BaGa2Te4 [Cccm] by r2SCAN => mass density 5.18 g/cc, energy relative to the most stable decomposition products -50 meV per atom, crystal binding energy relative to isolated atoms 3.35 eV atom⁻¹
AgCdP7 [P321] by r2SCAN => formation enthalpy -0.1 eV atom⁻¹
CdCuSi [P6_3/mmc] by PBEsol => lowest zone-centre optic mode frequency (negative when imaginary) -38.61 cm^-1
CsCoFeO4 [P31c] by r2SCAN => total magnetic moment per atom 0.0 μB per atom
zinc silicon nitride (ZnSiN2) [R-3m], -1.5% uniaxial strain along [1-100] by PBEsol => VRH shear modulus G 130.3 GPa, modulus of elasticity (Hill average) 335.4 GPa, elastic strain energy 3.221 meV per atom, stress along the uniaxial loading direction (positive for tension) -7.524 GPa, Voigt-Reuss-Hill Poisson ratio ν_VRH 0.287
Na2AgAs [Cmcm] by r2SCAN => theoretical Kane energy parameter of the lowest vertical band-to-band transition 0.89 eV
15 micron thick silicon with a doping level of 5E14/cm³ and containing Te-Ge centers by VASP (PBE, one k-point) => log10(J_dark) -16.4 A/cm²
NaBa2Mg2Sb2As [P6_3/mmc] by r2SCAN => formation enthalpy -1.0 eV atom⁻¹
strontium arsenate (Sr3(AsO4)2) [R-3m] by PBE => theoretical minimum direct energy gap 4.04 eV
ThSi2-type barium digermanide [I4_1/amd] by PBE => volume 29 Å³ per atom [experiment: volume 27.93 Å³/atom (diffraction)]
(11-20)-oriented PdNi2 surface [P-3m1], 6.6 Å film by PBE => surface energy γ 1.8 J/m^2
SnSbSF3 [P1], gap: HSE06, wavelength: 589, thickness: 500 by an independent-particle absorption spectrum with spin-orbit coupling (r²SCAN, with HSE06's shift) => theoretical SOC-included offset of the absorption edge above Eg 0.19 eV, index of refraction at λ = 589 nm with spin–orbit interaction 2.17, Δn (589 nm, with SOC) 0.225
fcc silver, +4.5% shear strain between [110] and [001] by r2SCAN (remark: doubtful) => elastic strain energy 2.323 meV per atom
titanium dicarbide (TiC2) [P6/mmm], on the lattice of TiB2 by PBEsol => DOS within ~0.2 eV of EF 0.402 states/eV per atom, Fermi-surface average of vF 6.586 10⁵ m/s
sodium tetrachloroiodate (NaICl4) [I4/mcm] by r2SCAN => formation enthalpy -0.9 eV atom⁻¹
Sr9FeO10 [R-3m] by r²SCAN+U (remark: the magnetic order is undecided) => largest atomic magnetic moment 3.61 Bohr magnetons, volume magnetization μ0M 0.14 T, energy gain of the FM state over the most stable alternative spin configuration 0.0 meV per magnetic atom